formula; space group; system; theory; remark; result; observed
CO3Rb2; P2_1/c; -; r2SCAN+rVV10; -; volume 17.2 Å³/atom; volume = 17.97 Å³/atom (diffraction)
Ba2Pt7Al12; P-6; -; DFT (r2SCAN); -; states at Fermi level with spin-orbit coupling 0.35 per eV per atom; -
GaN(0001) with a VSb2 overlayer; -; -; r2SCAN with HSE06 band edges; this method failed its lab check; "electron barrier 0.78 eV; hole barrier 2.37 eV"; -
Sc5AsSe4; Immm; -; the RPA on formation and cohesion (on r2SCAN's orbitals); -; cohesive energy by the RPA 4.92 eV per atom; -
GeSSc2; P3m1; -; DFT-PBEsol; -; density of states within about 0.2 eV of the Fermi level 0.653 states/eV per atom; -
amorphous Al2O3; -; Ni on Al's site, mean over sites; hybrid DFT (HSE06); "this method missed its lab check; a learned potential made the glass; only 3 of 6 sites gave a value; often inside a band"; "vertical level above valence band (charge -1 to -2) 6.54 eV; vertical level below conduction band (charge -1 to -2) -1.08 eV"; -
LiScC; F-43m; +2% uniaxial strain along [111], other dimensions held; hybrid DFT (HSE06); -; computed band gap 1.69 eV; -
HfNi2Zn; P63/mmc; -; DFT (r2SCAN); -; "width of hyperbolic range 0.00 eV; mean interband ε2 from 800 to 2500 nm 35"; -